{"compound": "hexagonal ZrRuAs", "method": "r2SCAN+rVV10", "ΔHf [eV/atom]": -0.96}
{"compound": "cubic CdS", "space_group": "F-43m", "method": "PBEsol", "calculated density [g/cc]": 4.835, "mean nearest-neighbour distance [Å]": 2.526, "a [Å]": 5.833, "mean distance d_avg of the 4 nearest atoms from the Cd site [Å]": 2.526, "observed": "density = 4.82 g/cm³ (cubic), a = 5.818 Å"}
{"compound": "Al3VO7", "space_group": "R3m", "method": "PET-OMat", "MLIP-predicted thermal pressure coefficient αK_T at 300 K [MPa/K]": 0.63}
{"compound": "PtIn2", "space_group": "Fm-3m", "method": "PET-OMAD-S (machine-learned potential)", "average volume per atom [A^3/atom]": 21.6, "observed": "volume = 21.37 Å³/atom (diffraction)"}
{"compound": "tetragonal ZrV4As2", "space_group": "P42/mnm", "system": "double counting: fixed, kelvin: 600", "method": "PBEsol+DMFT at 600 K with a fixed double counting", "magnetic-ion PDOS normalized to the total DOS at the poorer DMFT gap edge (0 when the gap is absent or determined by a wide band) [%]": 0.0}
{"compound": "tetragonal ordered Sc0.5In0.5N", "space_group": "P-4m2", "system": "+0.5% biaxial strain in the (001) plane", "method": "PBE", "average electron effective mass [m_0]": 0.26}
{"compound": "double perovskite LiLa2TaO6", "method": "PBE", "calculated lowest direct band-gap energy E_dir [eV]": 4.033}
{"compound": "defect chalcopyrite CdGa2Te4", "method": "an optimally tuned hybrid (PBE-based)", "tuned percentage of short-range HF exchange [%]": 30.0, "quadratic spread of the Wannier function used to tune the functional [Å²]": 3.62}
{"compound": "orthorhombic BiMnF8", "space_group": "Imm2", "method": "r2SCAN+U+rVV10", "largest local moment [μ_B]": 3.12, "μ_0M_s [T]": 0.00, "energy by which FM order is favored over the best competing order [meV per magnetic atom]": -10}
{"compound": "tetragonal HfNbC2", "space_group": "P4/mmm", "system": "neutral V_{Hf} defect, 32-atom cell", "method": "r²SCAN", "near-Fermi-level density of states (DOS, window half-width ≈ 0.4 eV) [states/eV per atom]": 0.251}
{"compound": "AcB6", "space_group": "Pm-3m", "method": "phonons alone in PBEsol, at 300 K", "electron MFP at 300 K [nm]": 35.6}
{"compound": "rhombohedral InBiPCl", "space_group": "R3m", "system": "sheet, 1 layer", "method": "PBE+D3(BJ)", "cleavage energy [J/m^2]": 0.56}
{"compound": "tetragonal RaFe2Se4", "space_group": "I4/m", "method": "r2SCAN+rVV10", "ΔHf [eV/atom]": -1.01}
{"compound": "ZrGeSb", "space_group": "P4/nmm", "method": "r²SCAN", "ΔHf [eV/atom]": -0.65}
{"compound": "MgF2", "space_group": "I41/amd", "method": "r²SCAN", "calculated density [g/cc]": 2.88, "signed distance to the hull of all other phases (positive above) [meV atom⁻¹]": 41, "cohesive energy per atom [eV/atom]": 4.95, "observed": "MgF2 (P42/mnm): cohesive energy = 5.08 eV per atom; MgF2 (sellaite, P42/mnm): density = 3.18 g/cm³"}
{"compound": "orthorhombic ScReZn", "space_group": "Cmcm", "method": "r²SCAN", "calculated density [g/cc]": 9.85, "signed distance to the hull of all other phases (positive above) [meV atom⁻¹]": 101, "cohesive energy per atom [eV/atom]": 4.64, "electronic density of states at the Fermi level N(EF) [per eV per atom]": 0.55}
{"compound": "monoclinic Li3Mg2RuO6", "space_group": "C2/m", "method": "r²SCAN", "largest local moment [μ_B]": 1.63, "μ_0M_s [T]": 0.00, "energy by which FM order is favored over the best competing order [meV per magnetic atom]": -19}
{"compound": "calcite-type FeBO3", "space_group": "R-3c", "method": "r²SCAN", "ΔHf [eV/atom]": -2.12}
{"compound": "rhombohedral CaAsTe3", "space_group": "R-3", "system": "sheet, 1 layer", "method": "PBE+D3(BJ)", "cleavage energy [J/m^2]": 0.30}
{"compound": "VSSe", "system": "sheet, two layers, turned 180°, Se over V", "method": "PBE+D3(BJ)", "remark": "doubtful", "interlayer binding energy Eb of the two sheets [J/m^2]": 0.610}
{"compound": "monoclinic Cu2SiSe3", "space_group": "Cc", "method": "r²SCAN", "ΔHf [eV/atom]": -0.36}
{"compound": "antifluorite Li2S", "method": "GW (G₀W₀@PBE)", "calculated bandgap energy [eV]": 5.11}
{"compound": "hexagonal BaBeSiO4", "space_group": "P63", "method": "HSE06", "calculated bandgap energy [eV]": 6.50}
{"compound": "hexagonal close-packed Zn", "method": "PBEsol", "frequency of the lowest Γ-point optical mode (negative values denote imaginary frequencies) [1/cm]": 73.04}
{"compound": "orthorhombic Ta3VN6", "space_group": "Cmm2", "method": "r²SCAN", "average volume per atom [A^3/atom]": 9.9}
{"compound": "trigonal ordered In0.5Ga0.5N", "space_group": "P3m1", "system": "-3% biaxial strain in the (0001) plane, other dimensions held", "method": "HSE06@PBE", "calculated bandgap energy [eV]": 1.53, "observed": "In0.5Ga0.5N (alloy, wurtzite, P63mc): band gap = 1.75 eV (film, 295 K, optical absorption)"}
{"compound": "monoclinic LiCuO2", "space_group": "C2/m", "method": "r²SCAN", "K0 [GPa]": 92}
{"compound": "orthorhombic Sc5InN6", "space_group": "Cmmm", "method": "PBE", "isotropic shear modulus μ (Hill approximation) [GPa]": 136.9, "modulus of elasticity (Hill average) [GPa]": 331.7, "Poisson's ratio (Hill)": 0.211, "polycrystalline longitudinal sound velocity [km/s]": 8.678, "polycrystalline transverse sound velocity [km/s]": 5.250}
{"compound": "trigonal Na2BaO2", "space_group": "P-3m1", "method": "the Wannier-Mott model (on r2SCAN's masses and permittivity)", "Wannier–Mott exciton Rydberg energy Ry* [eV]": 0.412, "a_exc (Wannier-Mott) [Å]": 5.3}
{"compound": "orthorhombic CuS", "space_group": "Amm2", "method": "r²SCAN", "ΔHf [eV/atom]": -0.28, "observed": "CuS (P63/mmc): formation enthalpy = -53.14 kJ/mol (298 K)"}
{"compound": "hexagonal Cr2CCl2", "space_group": "P63/mmc", "method": "r2SCAN+rVV10", "ΔHf [eV/atom]": -0.74}
{"compound": "zinc-blende BP", "space_group": "F-43m", "system": "at 20 GPa", "method": "PBEsol", "average volume per atom [A^3/atom]": 10.4, "observed": "BP (F-43m) at ambient pressure: volume = 11.68 Å³/atom (diffraction)"}